DFT results

Calculations on BaLa3As3S [P6_3/mmc, #194] with DFT-r2SCAN yield a formation enthalpy of -1.70 eV per atom.

Calculations on Th2N [P-3m1, #164] with DFT-r2SCAN yield a formation enthalpy of -1.11 eV per atom.

Calculations on CaZn2Al4 [Cmmm, #65] with DFT-r2SCAN yield a formation enthalpy of -0.20 eV per atom.

Calculations on Sr4TiGeO8 [Cmmm, #65] with DFT-PBEsol yield a formation enthalpy of -2.89 eV per atom.

With DFT-HSE06, we obtain for Mg2AsN3 [Cmc2_1, #36] a formation enthalpy of -0.54 eV per atom.

Calculations on Sr2Cu2FeAlO7 [Ima2, #46] with r2SCAN+U yield a formation enthalpy of -2.17 eV per atom.

Calculations on Zr4AgC3 [P6_3/mmc, #194] with DFT-r2SCAN yield a formation enthalpy of -0.77 eV per atom.

In experiments on ZnWO4 (P2/c), the formation enthalpy is -1231 kJ/mol (298 K, Kubaschewski's thermochemical tables). With DFT-PBEsol, we obtain for ZnWO4 [P2/c, #13] a formation enthalpy of -1.99 eV per atom.

Calculations on IrRu3 [Imm2] with vdW-DF-C09 yield a formation enthalpy of -0.05 eV per atom.

With DFT-r2SCAN, we obtain for Ho2AlSi2 [Immm, #71] a formation enthalpy of -0.78 eV per atom.

Calculations on Co3O2F4 [P2_1/c, #14] with r2SCAN+U yield a formation enthalpy of -1.84 eV per atom.

Calculations on YZr2RhPt2Zn3 [Amm2, #38] with DFT-r2SCAN yield a formation enthalpy of -0.83 eV per atom.

With r2SCAN+rVV10, we obtain for CsKBa2I6 [R3, #146] a formation enthalpy of -1.88 eV per atom.

Calculations on CrFe3 [Cmmm] with DFT-r2SCAN yield a formation enthalpy of 0.12 eV per atom.

Calculations on wurtzite-derived ZnSiN2 with revPBE+D3 yield a formation enthalpy of -0.83 eV per atom.

With revTPSS, we obtain for LiBeAs [P6_3/mmc, #194] a formation enthalpy of -0.03 eV per atom.

Calculations on Y6Bi5S [C2/m] with DFT-r2SCAN yield a formation enthalpy of -1.29 eV per atom.

With PET-MAD-S 1.6 (machine-learned potential), we obtain for ordered Sn0.125Ge0.6875Si0.1875 [Pm, #6] a formation enthalpy of 0.04 eV per atom.

Calculations on RuBC [Pmm2, #25] (1:1 superlattice) with RPA@r2SCAN yield a formation enthalpy of 0.39 eV per atom.

With DFT (LDA), we obtain for ZrBiSe [Immm, #71] a formation enthalpy of -0.84 eV per atom.

As measured, CrN (Fm-3m) has a formation enthalpy of -117.2 kJ/mol (298 K). Calculations on CrN [P6_3/mmc, #194] with DFT-r2SCAN yield a formation enthalpy of -0.84 eV per atom.

With DFT-r2SCAN, we obtain for Mg6IrBi2 [P-62m, #189] a formation enthalpy of -0.29 eV per atom.

With WC, we obtain for Ca4InSnGe4 [P4/m] (remark: doubtful: it includes the strain energy of another functional's geometry) a formation enthalpy of -0.60 eV per atom.

With WC, we obtain for Ge3SeS5 [R3, #146] (remark: doubtful: it includes the strain energy of another functional's geometry) a formation enthalpy of -0.25 eV per atom.